| Crystal | Symmetry | System | Method | Remark | Result | measured |
|---|---|---|---|---|---|---|
| Ba3CdTa2O9 | P-3m1, trigonal | point defect Ho(Cd), at the chemical potential limit most favorable to the defect | r2SCAN with HSE06 band edges | further charges may be stable | E_form (E_F at midgap) -0.86 eV | - |
| ZnNi4O5 | Immm | (105) surface, ending in ZnNi4O5 over ZnNi4O5 | r2SCAN+U | - | surface LUMO depth below the bulk conduction band minimum 0.33 eV; half the trace of the surface stress tensor (tensile positive) 3.7 N/m | - |
| SrCrF4 | I4/mcm, tetragonal | - | r2SCAN+U | - | energy required to liberate one F2 molecule 8.23 eV per molecule; first-stage gravimetric F2 release capacity 17.6 % | - |
| Zr2Nb2Au | I4/mmm, tetragonal | - | r2SCAN meta-GGA | - | Nb quadrupolar coupling magnitude 47.6 MHz; highest Nb NQR frequency 7.94 MHz | - |
| PdRuF6 | R-3, rhombohedral | - | r2SCAN meta-GGA | - | electron effective mass 7.30 m_0 | - |
| Sn2GeSi | Pm | neutral Sn interstitial, 24-atom cell, from the pure elements | DFT (PBEsol) | - | formation energy E_f 1.64 eV | - |
| Y3Zn2In2 | C2/m | - | r2SCAN meta-GGA | - | small-sphere absorption in water over the 400–700 nm range 24 μm²/μm³; small-sphere absorption in water over the 700–1350 nm range 6.6 μm²/μm³ | - |
| Sc3InO | Pm-3m, cubic | - | r2SCAN meta-GGA | - | crystal density 5.06 g cm⁻³; formation energy with respect to competing phases -25 meV per atom; cohesive energy 5.08 eV/atom; DOS at the Fermi level 0.65 per eV per atom | - |
| Mg3In(10-10) | P6_3/mmc, hexagonal | - | r2SCAN+rVV10 | - | E_surf 0.72 J/m² | - |
| Sc2W3N6 | P63/mcm | - | r2SCAN meta-GGA | - | formation energy per atom -1.31 eV/atom | - |
| Bi2NiPtO6 | R3, rhombohedral | temperature: 600 K | r2SCAN+U | - | frequency at which the normalised accumulated lattice thermal conductivity reaches 50% 40 cm^-1; frequency at which the normalised accumulated lattice thermal conductivity reaches 90% 86 cm^-1 | - |
| Mg4Ni6Ge2AsO16 | R3m, rhombohedral | - | r2SCAN+U | the magnetic order is undecided | maximum local magnetic moment 1.68 Bohr magnetons; magnetization 0.03 T; magnitude of the spin polarisation P at the Fermi energy 52 %; magnetic energy difference ΔE = E_other − E_FM (lowest-energy other order) -22 meV per magnetic atom | - |
| La3Si3Cl2 | C2/m | holes | HSE06 with spin–orbit coupling | - | absolute Seebeck coefficient S(T = 300 K) at doping level N = 1e+18 cm⁻³ -3 μV K⁻¹; absolute Seebeck coefficient S(T = 300 K) at doping level N = 1e+19 cm⁻³ -3 μV K⁻¹; absolute Seebeck coefficient S(T = 300 K) at doping level N = 1e+20 cm⁻³ -3 μV K⁻¹; absolute Seebeck coefficient S(T = 300 K) at doping level N = 1e+21 cm⁻³ -14 μV K⁻¹ | - |
| Ba3GeO | Pm-3m, cubic | constrained to the Ba3SnO lattice | rSCAN | - | calculated bandgap energy 0.00 eV | Ba3GeO (Pnma): optical gap = 0.58 eV (at an unstated temperature, by diffuse reflectance, on a polycrystal) |
| Zn4S3Se | Pmm2 | - | PET-MAD-S 1.6 (machine-learned potential) | - | minimum optical phonon frequency ω_min at the Γ point (imaginary modes negative) 70.24 cm^-1; Tr(κ_L)/3 at 300 K 19.42 W/mK; directionally averaged lattice thermal conductivity at 300 K without isotope scattering 20.56 W/mK | - |
| Ni2TaSn | P63/mmc | - | r2SCAN meta-GGA | - | formation energy per atom -0.22 eV/atom | - |